BaMg2Sb2 in I4/mmm
functional: MS2
average volume per atom: 30.4 Å³/atom
experiment: BaMg2Sb2 (P-3m1): volume 31.92 Å³/atom (diffraction)

ScNpBr6 in C2/m
functional: r2SCAN+rVV10
local magnetic moment on Np: 3.74 Bohr magnetons

(102)-oriented Y3BiO7 surface in P-1, terminated by 3 O over 3 O and O, from the bulk band edges
functional: r2SCAN
surface EA: 4.63 eV

LiHTe in Pmc21, under biaxial strain of +2.25% in the (100) plane, other dimensions fixed
functional: PBEsol
harmonic average of the effective mass of holes over crystal directions: 0.581 mₑ
energy relative to the unstrained structure: 1.922 meV/atom
direction-averaged in-plane stress σip (positive for tension): 0.708 GPa

InGa2As3 in Cc, magnesium substituting for gallium, 4a site, fractional coordinates 0.5, 0.25, -0.0, growth limit where the defect forms most readily
functional: r2SCAN+rVV10 with HSE06 band edges
defect formation energy at the valence band maximum (q = 0): 0.91 eV
defect formation energy at the valence band maximum (q = -1): 0.92 eV

LaZnAsO in R-3m
functional: r2SCAN
static relative permittivity: 20.1

cubic C(100)/skutterudite CoSb3(110) interface
functional: r2SCAN+rVV10
shortest film–substrate distance: 1.82 Å

In2Se3 in R-3c
functional: r2SCAN+rVV10
indium 5s density of states at the Fermi energy per eV per indium atom: 0.00
indium 5p density of states at the Fermi energy per eV per indium atom: 0.00
selenium 4p density of states at the Fermi energy per eV per selenium atom: 0.010